When orthorhombic AgCoPaO4 in Imma, No. 74 is calculated with HSE, the computed Eg is 3.2 eV. When tetragonal Sr2CuSb in I4/mmm, No. 139 is calculated with GGA-PBEsol, the computed Eg is 0.2 eV. When orthorhombic CsBaVS4 in Pnma, No. 62 is calculated with HSE, the computed Eg is 2.4 eV. When trigonal Pb3ZnS3Se in P3m1, No. 156 is calculated with mTASK, the computed Eg is 2.3 eV. We ran HSE on triclinic Rb4CoSi2O7 in P-1, No. 2 and found that its computed Eg is 3.7 eV. When monoclinic PbSnV2O8 in C2/m, No. 12 is calculated with HSE, the computed Eg is 4.2 eV. When monoclinic Cd3ZnO4 in Pm, No. 6 (+5.4% shear strain between [001] and [010]) is calculated with AM05, the computed Eg is 0.0 eV. Experimentally, unstrained Cd3ZnO4 (alloy, Fm-3m) has an optical gap of 2.8 eV. We ran DFT-LDA on tetragonal CdSn3Se4 in P4/mmm, No. 123 (+4.5% shear strain between [100] and [001]) and found that its computed Eg is 0.0 eV. When a random alloy of Sc1.75Gd0.25O3 in Ia-3 is calculated with HSE, the computed Eg is 5.6 eV. We ran r2SCANh on trigonal Sc18Mo2PoO36 in P-3, No. 147 and found that its computed Eg is 3.4 eV. We ran HSE on tetragonal zircon BiVO4 in I41/amd and found that its computed Eg is 3.9 eV. We ran HSE on NaPu(PO4)2 in C2/m and found that its computed Eg is 1.9 eV. We ran HSE on trigonal Ag2CrO2 in P-3m1, No. 164 and found that its computed Eg is 0.0 eV. When the (010) surface of Ga2AlP2Sb in Cm (6.0 Å film) is calculated with GW (G0W0 from r2SCAN), the computed Eg is 1.4 eV. We ran HSE on rhombohedral Mg2Ni3As in R-3m, No. 166 and found that its computed Eg is 0.0 eV. We ran HSE on tetragonal LiHgInF6 in P42nm, No. 102 and found that its computed Eg is 4.3 eV.